| Crystal | Symmetry | System | lab value | Functional | Remark | Result |
|---|---|---|---|---|---|---|
| Fe5Ni | P4/mmm, #123 | under uniaxial strain of -3% in the [001] direction | - | PBEsol+DMFT | not the ground state | largest local d moment surviving at long times in the paramagnet 1.899 μB; max. instantaneous d moment 2.430 μB; effective mass enhancement 4.076 |
| ScZrCu4Ga2 | P-6m2, #187 | - | - | r²SCAN | - | shear modulus G 62.9 GPa; modulus of elasticity 162 GPa; ν 0.29; ρ 7.27 g/cm³; inverse volume compressibility 125 GPa; universal anisotropic index 0.10 |
| CuMnIO6 | P42nm | - | - | r²SCAN | - | net magnetic moment μ 0.00 Bohr magnetons per atom |
| Sc2TiRu3 | P4/mmm, #123 | - | - | r²SCAN | - | CIE L* 76; color coordinate a* -1; b* value 1; C* (CIELAB color) 1 |
| Ag2PO3F | C2/c, #15 | hole carriers | - | HSE06+SOC | The holes are so heavy that they may hop rather than move in bands, which the calculation assumes | highest power factor normalised by the relaxation time at 300 K 10 ×10¹⁰ W/(m K² s); highest power factor normalised by the relaxation time at 600 K 8.8 ×10¹⁰ W/(m K² s); highest power factor normalised by the relaxation time at 900 K 7.4 ×10¹⁰ W/(m K² s) |
| C6H6AgBF4N4 | Pc, #7 | - | - | r²SCAN+rVV10 shifted to the HSE06 gap | - | n (λ = 589 nm, E at 55° to a) 1.52; index of refraction along b at a wavelength of 589 nm 1.78; index of refraction at 589 nm for light polarized 30° from the c-axis 1.85 |
| K2Zr(IO3)6 | R-3, #148 | hole carriers | - | HSE06+SOC | - | thermopower S with 1e+18 carriers/cm³ at 600 K 730 uV/K; thermopower S with 1e+19 carriers/cm³ at 600 K 531 uV/K; thermopower S with 1e+20 carriers/cm³ at 600 K 333 uV/K; thermopower S with 1e+21 carriers/cm³ at 600 K 135 uV/K |
| ThTaN3 | Pm-3m | - | - | r²SCAN+SOC | - | linear spin-splitting coefficient of the conduction band 0.00 eV Å |
| θ-TaN | P-6m2, #187 | (10-10) in-plane biaxial strain of +1.5% | - | GGA-PBEsol | - | lowest optical-branch frequency at the BZ center (negative for an imaginary mode) 497.9 cm⁻¹ |
| BiCuOSe | P4/nmm | N on Se's site, in the growth that favours it most | - | r²SCAN with HSE06 band edges | - | energy of formation for net charge 0 with the electron chemical potential at the VBM 3.60 eV; energy of formation for net charge -1 with the electron chemical potential at the VBM 3.97 eV |
| UZr4N5 | I4/m, #87 | - | - | r²SCAN | - | net magnetic moment μ 0.00 Bohr magnetons per atom |
| La2Rh3Sb2 | I213 | - | - | r²SCAN | - | theoretical energy gap including spin-orbit interaction 0.00 eV |
| Ba2CaCo2O6 | R-3m, #166 | - | - | r²SCAN+U shifted to the HSE06 gap | - | static refractive index n(0) 1.94; high-frequency dielectric constant 3.78; refractive index n (λ = 589 nm) 2.01; long-wavelength Δn 0.226; optical birefringence at 589 nm 0.276; reciprocal dispersive power 20 |
| Pb2MgSeTe2 | I4/mmm, #139 | - | - | r²SCAN | - | average electron effective mass 0.22 m_e |
| IrPTe | Pbca | at 300 K | - | r²SCAN | - | frequency at 50% cumulative lattice thermal conductivity for 100 nm grains 91 cm⁻¹; frequency at 90% cumulative lattice thermal conductivity for 100 nm grains 143 cm⁻¹ |
| V2Ti4C3N3 | P3m1, #156 | - | - | GGA-PBEsol | without LO-TO splitting | top zone-centre optical mode 687 cm⁻¹ |
| In3AlP3Sb | Cm, #8 | neutral hydrogen in an interstitial position, simulation box of 32 atoms | - | HSE06 | - | theoretical largest energy gap near the Fermi level 0.901 eV; theoretical energy gap between occupied and unoccupied states 0.000 eV |
| CdFeCl14 | P1, #1 | - | - | r²SCAN+rVV10 | - | hole effective mass mh* at 27° to the [101] axis 9.7 m_e; hole effective mass mh* at 17° to the [10−1] axis 14 m_e; hole effective mass at 22° from the normal to the ac plane 29 m_e |
| delafossite AgAlO2 | R-3m, #166 | (10-10) in-plane biaxial strain of -1.5% | - | PBEsol on HSE06 bands+SOC | - | isotropically averaged electron mobility μe at 300 K 88.50 cm² V⁻¹ s⁻¹; mean mobility of electrons parallel to the strained plane at T = 300 K 105.8 cm² V⁻¹ s⁻¹; μe at 300 K (⊥ strained plane) 53.96 cm² V⁻¹ s⁻¹ |
| Y2Tl3(210) surface | P4/m, #83 | - | - | r²SCAN | - | vacuum work function 3.57 eV |
| BaPtP2O7 | Pnma, #62 | - | - | r²SCAN | - | convex hull distance ΔE_hull 0.0 meV per atom; E_coh per atom 5.46 eV per atom; ρ 5.18 g/cm³; E_form (SOC) -2.332 eV per atom |
| Li5Sr2Ag5 | Pmmm | - | - | r²SCAN | - | VLT (10 nm film) 50 %; spectral width of the hyperbolic regime 0.00 eV; average interband ε₂ between 800 and 2500 nm 35 |
| LaNiRuB2 | I-4m2, #119 | - | - | r²SCAN | - | modulus of the nickel nuclear quadrupole coupling e²Qq/h 8.98 MHz; highest nuclear quadrupole resonance frequency of nickel 4.49 MHz; Ru-site Vzz 8.44 ×10²¹ V/m²; EFG asymmetry parameter η at the Ru site 0.00; modulus of the ruthenium nuclear quadrupole coupling e²Qq/h 93.9 MHz; highest nuclear quadrupole resonance frequency of ruthenium 28.2 MHz |
| CuAu-type InGaP2 | - | silicon atom occupying a gallium lattice site | - | r²SCAN with HSE06 band edges | - | (1+/0) donor level above the valence band 1.74 eV; (1+/0) donor level below the conduction band 0.01 eV |
| indium monoselenide (0001) [P-6m2] with a cadmium chloride (0001) [R-3m] overlayer | - | - | - | r²SCAN+rVV10 | - | interfacial work of separation 0.23 J m⁻²; minimum atom–atom distance between film and substrate 3.81 Å; interface dipole Δ 0.01 eV |
| TaNb3Au2 | Amm2, #38 | same cell size and shape as TaMo3Au2 | - | PET-OMAD-S (machine-learned potential) | - | lowest optical-branch frequency at the BZ center (negative for an imaginary mode) 48.40 cm⁻¹ |
| anatase TiO2 | I41/amd, #141 | - | volume 12.01 Å³/atom (diffraction) | GGA-PBEsol | - | atomic volume 11.3 Å3/atom |
| C6H4BClF3AsO2 | C2/c, #15 | - | - | MS-B86bl | doubtful: it includes the strain energy of another functional's geometry | formation enthalpy -0.61 eV per atom |
| ZrTaSnS6 | Cm, #8 | (001)-plane biaxial strain: +1%, cell clamped out of plane | - | LDA | - | DOS within ~0.2 eV of EF 0.286 states/eV per atom |
| NiIrSn2 | P-3m1, #164 | - | - | r²SCAN | - | imaginary dielectric function ε2 (interband only) at 0.5 eV 15; imaginary dielectric function ε2 (interband only) at 0.75 eV 11; imaginary dielectric function ε2 (interband only) at 1 eV 25; imaginary dielectric function ε2 (interband only) at 1.25 eV 22; imaginary dielectric function ε2 (interband only) at 1.5 eV 19; imaginary dielectric function ε2 (interband only) at 2 eV 13 |
| Heusler Ba2HgSn | - | - | - | r²SCAN | - | density of states at the Fermi energy including spin-orbit interaction 0.003 per eV per atom |
| a-La0.8Ta0.2O1.7/4H-SiC stack | - | - | - | r²SCAN with hybrid band edges | a learned potential made the glass | valence band discontinuity (hole barrier) 1.894 eV |